DFT results

Calculations on a Tb_Zn center in monoclinic Zn2Sn2As3N in C2 with r²SCAN with HSE06 band edges (remark: 4f levels left out) yield an ε(+1/0) − Ev of 0.28 eV and an Ec − ε(+1/0) of 0.00 eV.

With rVV10, we obtain for triclinic C22H18O2 in P-1 (at p = 1 GPa) a volume per atom of 8 Å³ per atom. Measurements on C22H18O2 (P-1) at ambient pressure find a volume of 9.35 Å³/atom (100 K, diffraction).